Simulation summary

| formula | symmetry | system | experimental value | theory | result |
|---|---|---|---|---|---|
| PbLaO2Cl | No. 123 | - | - | r²SCAN | volume 21.3 Å³ per atom |
| TiAgPt2 | No. 187 | - | - | GGA-PBEsol | lowest optical phonon at the zone centre (negative if imaginary) 52.38 cm⁻¹ |
| MgH4ZnO4 | No. 10 | two-dimensional crystal, 1L nanosheet | - | DFT-LDA | cleavage energy 1.00 J/m² |
| ZrBr2Cl | No. 12 | - | - | optB86b-vdW | density 4.19 g/cm³ |
| Bi2ClF5 | No. 71 | - | - | r²SCAN | volume 15.9 Å³ per atom |
| InGaAlSb3 | No. 44 | (100)-oriented surface, 4.4 Å slab | - | GGA-PBEsol | mean distance to the nearest neighbour 2.648 Å; distance between the film's outermost nuclei 2.957 Å; shortest distance between two atoms 2.606 Å |
| AuZrTe5 | No. 63 | - | - | r2SCAN+rVV10, from the Fermi surface | mean plasma frequency 2.95 eV |
| SrCoO3 | No. 63 | - | SrCoO3 (perovskite, Pm-3m): density = 5.605 g/cm³ (from unit-cell volume) | r2SCAN+U | density 4.07 g/cm³ |
| δ′-NbN | - | - | - | SevenNet-0 (machine-learned potential) | lowest optical phonon at the zone centre (negative if imaginary) 111.9 cm⁻¹ |
| CuGe | No. 194 | - | - | r2SCAN+rVV10 | density 7.50 g/cm³; energy above competing phases 106 meV/atom; cohesive energy 3.99 eV/atom; states at Fermi level 0.32 per eV per atom |
| rock-salt TaC | Fm-3m | - | resistivity = 30 μΩ cm (fcc, pyrolytic deposit) | r²SCAN | resistivity at 300 K 20.2 μΩ cm |
| Sr2Mn2BiAs3 | Imm2 | - | - | r2SCAN+rVV10 | density 6.08 g/cm³; cohesive energy 3.71 eV/atom |
| beta-Si3N4 | - | (0001)-oriented surface, 7.3 Å slab | - | PW91 | surface ionization energy 5.85 eV |
| AgNiO2 | C2/m | - | AgNiO2 (R-3m): volume = 11.45 Å³/atom (diffraction) | r²SCAN | volume 11.3 Å³ per atom |
| TiNbMo2 | No. 225 | - | - | MACE-MPA-0 (machine-learned potential) | bulk modulus 182 GPa |
| AcGa2 | No. 191 | - | - | r²SCAN | resistivity at 300 K 53.4 μΩ cm |